DFT results

- CaHfN2O8 [P-3]: DFT (PBEsol) volume per atom 10.8 A^3/atom
- MgSe0.111S0.889 [F-43m], randomly substituted solid solution: r2SCAN+rVV10 volume per atom 22.9 A^3/atom
- LuIn2Al [P4/mmm]: DFT (PBEsol) volume per atom 21.3 A^3/atom
- HfTi2Fe3Rh3Ga3 [Imm2]: HSE06 hybrid DFT volume per atom 13.4 A^3/atom
- Cd3HgS4 [Amm2], -1.5% biaxial strain in the (010) plane: r2SCAN meta-GGA volume per atom 26.6 A^3/atom
- Zn2SeTe [Pmm2]: r2SCAN meta-GGA volume per atom 25.6 A^3/atom
- RuSbO4 [I41md]: r2SCAN meta-GGA volume per atom 11.3 A^3/atom
- SnPb2CGe2 [I-4m2]: WC volume per atom 26.7 A^3/atom
- Cu2GeS2Se [Imm2]: r2SCAN meta-GGA volume per atom 19.3 A^3/atom
- BaCaTe2 [R-3m]: DFT (PBEsol) volume per atom 36.3 A^3/atom
- CaB2Te4 [Cccm]: HISS+SOC volume per atom 26.8 A^3/atom
- Mg2NiIn [P4/mmm]: r2SCAN meta-GGA volume per atom 17.9 A^3/atom
- Ag8Au [I4/mmm]: r2SCAN+rVV10 volume per atom 16.9 A^3/atom
- MgZnGa6 [P4/mmm]: r2SCAN meta-GGA volume per atom 17.4 A^3/atom
- CuMn2F9 [P-3m1]: r2SCAN+U volume per atom 13.6 A^3/atom
- GdScS3 [Pnma]: BEEF-vdW volume per atom 22.0 A^3/atom [observed: volume = 21.24 Å³/atom (diffraction)]